crystal  symmetry  system  method  remark  result  measured
BiSbTe₃  R3m  ultrathin sheet, 3-layer slab  MACE-MPA-0+D3(BJ) (machine-learned potential)  -  cleaving energy 0.50 J m⁻²  -
Na₃CrO₄  Pmn2₁  -  DFT-PBE  -  E_f -1.86 eV atom⁻¹  -
Rb₂Ni₃S₄  Fmmm  -  evGW0  -  calculated electronic band gap 1.81 eV  -
double perovskite La₂MgTiO₆  -  -  DFT-PBE  -  crystal density 5.92 g/cm³; E_hull (compound itself excluded from the hull) 8 meV/atom; atomization energy per atom 6.65 eV atom⁻¹  -
spinel Mg₂GeO₄  -  -  r2SCAN+rVV10  -  total magnetic moment per atom 0.00 Bohr magnetons per atom  -
D022 TaAl3  I4/mmm  -2.4% biaxial strain in the (110) plane  PET-OMAD-S (machine-learned potential)  -  strain energy per atom 17.77 meV/atom; average in-plane stress (tensile positive) -8.067 GPa  -
ordered Ba₀.₅Sr₀.₅O  P6₃/mmc  -  DFT-PBE  -  total magnetic moment per atom 0.00 Bohr magnetons per atom  -
CuAlAsI  R3m  -  DFT-r2SCAN  -  electron band mass 0.17 m_0  -
Tm₂BeSiO₆  P2₁/c  -  DFT-PBE  -  crystal density 8.29 g/cm³; E_hull (compound itself excluded from the hull) 224 meV/atom  -
WS2: monolayer WS2 with 1 S and 3 H added, structure 95a3ee  -  -  Ours   (PBEsol)  -  total energy change from the initial state -2.67 eV  -
BeZn₂P₂  I-42d  -  DFT-HSE06  -  total magnetic moment per atom 0.00 Bohr magnetons per atom  -
tetragonal TlInSe₂  I4/mcm  -  DFT-PBEsol  -  a-axis length 7.987 Å; length of lattice vector c 6.815 Å; crystal density 7.290 g/cm³; average distance from each atom to its closest neighbor 2.816 Å  a = 8.075 Å, density = 7.18 g/cm³ (tetragonal, single crystal, 293 K)
Zr₅Pb₃O  P6₃/mcm  -  DFT-r2SCAN  -  room-temperature resistivity 101.9 μΩ-cm  -
Zr₄Pt₄Ga₂SbTe  I-4  non-spin-polarized  DFT-r2SCAN  -  crystal density 10.15 g/cm³; atomization energy per atom 5.69 eV atom⁻¹; N(EF) 0.505 per eV per atom  -
Cs₃FeWO₅  Cmc2₁  -  r2SCAN+U  -  largest atomic magnetic moment 2.56 μ_B; spontaneous magnetization 0.00 T; energy of the lowest non-ferromagnetic order relative to the ferromagnetic state -102 meV per magnetic atom  -
Ga4SbP3  P-43m  -  PET-OMAD-S (machine-learned potential)  -  longitudinal sound velocity vl (polycrystalline) 5.155 km s⁻¹; shear sound speed (polycrystalline) 2.956 km s⁻¹; Debye temperature from elastic constants 348.9 K  -
La₂AgAl  Fm-3m  -  DFT-PBE  -  mean atomic volume 28.3 Å3/atom  -
TiAl3-type TlPd3  I4/mmm  -  PET-OMAD-S (machine-learned potential)  -  bulk modulus B0 155 GPa  -
PbO  R3m  -  DFT-r2SCAN  -  conduction-band density of states effective mass 0.626 m_0; effective electron mass mn* in the direction of lowest mass 0.236 m_0; electron effective mass in the heaviest direction 0.36 m_0; vertical energy gap from the conduction band edge to the next band up 4.75 eV; hole density-of-states effective mass 1.54 m_0; hole effective mass in the lightest direction 0.453 m_0  -
ThOS  P4/nmm  temperature: 300, carriers: holes, doping: 19  AMSET in r2SCAN with spin-orbit coupling  -  AMSET-predicted Seebeck coefficient α at nh = 10¹⁹ cm⁻³ and T = 300 K 268 uV/K  -
Y₆PdBr₁₀  P-1  -  r2SCAN+rVV10  -  total magnetic moment per atom 0.00 Bohr magnetons per atom  -
cotunnite-type SrH₂  -  -  r2SCAN+rVV10  -  effective hole mass mh* along the direction of largest mass 5.49 m_0; energy separation between the highest and second-highest valence bands at the VBM k-point 0.73 eV; minimum energy separation to the next conduction band for states near the CBM 0.00 eV; smallest separation ΔE_min to the next band for near-edge hole states 0.24 eV  -
MoCu  P4/mmm  -  DFT-PBEsol  doubtful  phonon-limited basal-plane resistivity at 300 K 7.858 μΩ-cm; phonon-limited resistivity along the c axis at 300 K 24.93 μΩ-cm; electron-phonon coupling strength λ 0.518; mean free path of electrons at 300 K 6.179 nm  -
BiCl₃  Immm  -  r2SCAN+rVV10  -  mean atomic volume 29.7 Å3/atom  BiCl3 (Pna21): volume = 27.58 Å³/atom (diffraction)